compound  space group  case  functional  remark  result  experimental value
niobium chromium germanide (NbCrGe)  P-62m, no. 189  -  r2SCAN  -  theoretical density 7.75 g/cm3; cohesive energy E_c 4.90 eV/atom; electronic density of states at the Fermi level N(E_F) 0.76 per eV per atom  -
In4AlPSb4  P4mm, no. 99  -  PBEsol  -  volume per atom 25.8 Å^3/atom  -
hafnium niobium silicide (HfNbSi)  P3m1, no. 156  with the lattice vectors of HfMoSi  r2SCAN  -  phonon contribution to the basal-plane electrical resistivity at 300 K 19.97 μΩ·cm; e-ph resistivity at 300 K (I ∥ c) 38.03 μΩ·cm; electron-phonon coupling constant λ 0.446; mean free path of electrons at 300 K 5.281 nm  -
copper zirconium sulfide (Cu4ZrS4)  I-42m, no. 121  -  r2SCAN+rVV10  -  theoretical density 4.83 g/cm3; formation energy ΔE_cp relative to the most competing phases 71 meV/atom; cohesive energy E_c 4.56 eV/atom  -
barium bismuth oxide (Ba4Bi2O9)  P-3m1, no. 164  -  HSE06  -  calculated direct band gap 1.70 eV  -
In3As2Sb  P3m1, no. 156  (11-20) slab, 8.8 Å thick layer  PET-OMat-S (machine-learned potential)  -  E_surf 0.38 J/m^2  -
VO2F  Cc  -  r2SCAN  -  static relative permittivity 23.8  -
PdPtGe  I-4m2  -  PBEsol  -  a 3.974 Å; lattice constant c 6.173 Å; theoretical density 12.74 g/cm3; average nearest-neighbour interatomic distance 2.516 Å  -
caesium hexachlorogermanate  Fm-3m, no. 225  -  HSEsol  -  volume per atom 29.8 Å^3/atom  volume = 29.56 Å³/atom (diffraction)
Sb2STe2  R3m, no. 160  2D form, 2-layer  PBE+D3(BJ)  -  cleavage energy 0.54 J/m^2  -
GaAlAs2  P3m1  at 8 GPa  PBEsol+D3(BJ)  -  volume per atom 20.3 Å^3/atom  -
vacancy-ordered double perovskite cesium hexachlorostannate(IV)  Fm-3m, no. 225  (001) biaxial strain, ε = -0.5%  AM05  -  volume per atom 33.7 Å^3/atom  unstrained Cs2SnCl6 (Fm-3m): volume = 30.77 Å³/atom (diffraction)
tin sulfide (Sn3S13)  Cm, no. 8  -  derived from the RPA on formation and cohesion (on PBEsol's orbitals)  -  RPA-calculated energy of formation per atom of sulfur -0.31 eV  -
beryllium  P6_3/mmc, no. 194  at 10 gigapascals  r2SCAN  doubtful  resistivity ρ at 300 K 2.5 μΩ·cm  Be (P63/mmc) at ambient pressure: resistivity = 4 μΩ cm (298 K, conductivity)
Zr5Co3Cu intermetallic  I4mm, no. 107  -  r2SCAN  -  volume per atom 17.5 Å^3/atom  -
yttrium rhodium boride (YRhB)  P6_3/mmc, no. 194  -  r2SCAN  -  theoretical density 6.91 g/cm3; cohesive energy E_c 5.92 eV/atom; electronic density of states at the Fermi level N(E_F) 0.58 per eV per atom  -
mercury beryllium sulfide (HgBeS2)  R3m, no. 160  -  PET-OMAD-S (machine-learned potential)  -  elastic modulus C44 33.44 GPa; Hill-averaged Poisson ratio 0.311; longitudinal wave speed c_L in a polycrystal 4.291 km/s; isotropic aggregate V_S 2.247 km/s; Debye temperature Θ_D from the average sound velocity 279.8 K  -
CaF2-type cobalt disilicide  -  at 10 gigapascals  GFN1-xTB (tight binding)  -  lowest optical-branch frequency at the BZ center (negative for an imaginary mode) 360.1 cm^-1  -
barium neodymium zinc oxide (BaNd2ZnO5)  I4/mcm, no. 140  -  r2SCAN  -  volume per atom 14.7 Å^3/atom  volume = 14.72 Å³/atom (diffraction)
Li2Pt intermetallic  P-3m1, no. 164  -  r2SCAN  -  r2SCAN resistivity of a square wire of width 8 nm at 300 K 5.1 μΩ·cm  -
thallium indium iodide (TlIn3I4)  Pmm2, no. 25  -  r2SCAN+rVV10  -  volume per atom 36.7 Å^3/atom  -
barium iron oxide (BaFeO3)  I4/mmm, no. 139  -  r2SCAN  -  total magnetic moment per atom 0.80 Bohr magnetons per atom  BaFeO3 (cubic perovskite, Pm-3m): saturation moment per atom = 0.7 μB (powder, in a saturating field, magnetisation)
calcium carbodiimide  R-3m, no. 166  (0001) biaxial strain, ε = +1.6%  r2SCAN  -  m_e* 0.60 m_e  -
ordered Ge0.25Si0.75  P-4m2, no. 115  -  PBEsol  -  lowest optical-branch frequency at the BZ center (negative for an imaginary mode) 113.6 cm^-1; κ_l,avg (300 K) 67.17 W m-1 K-1; in-plane (⊥ c) lattice thermal conductivity at 300 K 71.94 W m-1 K-1; lattice thermal conductivity κ_L along c at 300 K 57.62 W m-1 K-1; isotropic average of the lattice thermal conductivity tensor at 300 K in the absence of isotopic disorder 74.25 W m-1 K-1  Ge0.25Si0.75 (alloy, amorphous): thermal conductivity = 0.76 W/(m K) (298 K, cross-plane, sputtered film), thermal conductivity = 0.76 W/(m K) (298 K, sputtered film, out-of-plane)
Mn2TaAs2F3  Amm2, no. 38  -  r2SCAN+rVV10  -  volume per atom 17.8 Å^3/atom  -
sodium thallium iodide (Na3TlI4)  Pm-3m, no. 221  -  HSE06  -  calculated band gap E_g 2.48 eV  -
lanthanum silver oxide (LaAgO2)  I4_1/amd, no. 141  -  HSE06  -  calculated direct band gap 2.73 eV  -
PaCo3B2  P6/mmm  -  PBE  -  calculated band gap E_g 0.00 eV  -
LaGa2H  P3m1  -  PBE  -  theoretical density 6.42 g/cm3; formation energy ΔE_cp relative to the most competing phases -7 meV/atom; cohesive energy E_c 3.54 eV/atom; electronic density of states at the Fermi level N(E_F) 0.05 per eV per atom  -
CsKAu2S4  P4/mnc  -  HSE06  -  calculated direct band gap 2.52 eV  -
ZnTe–CdTe mixed crystal with 10% CdTe and As impurities at a density of 10^17.85 cm⁻³ (growth conditions: 1000 °C, anion share 0.5)  -  -  HSE (33% exact exchange) defect energies in mass action  -  log10 p (cm^-3) 17.73; log10 of the compensating charge density in e/cm³ 13.21; thermodynamic supersaturation -0.759 eV  -
MnAlSb2O6  P1, no. 1  -  PBE+U+D3  -  frequency of the most intense infrared-active mode 525 cm^-1; I_IR of the most intense line 2534 km/mol per formula unit; summed intensity of all IR-active modes per unit volume 56.23 km/mol per Å³; fraction of the total IR intensity in the strongest line 31 %; frequency of the highest optical mode at q = 0 neglecting LO–TO splitting 714 cm^-1  -